compound & space group & functional & volume [Å³/atom] & measured \\
\hline
Sr2AgSi3 & Fmmm & DFT-r2SCAN & 24 & - \\
fcc gold & - & DFT (LDA) & 17 & volume 16.88 Å³/atom (293 K, diffraction) \\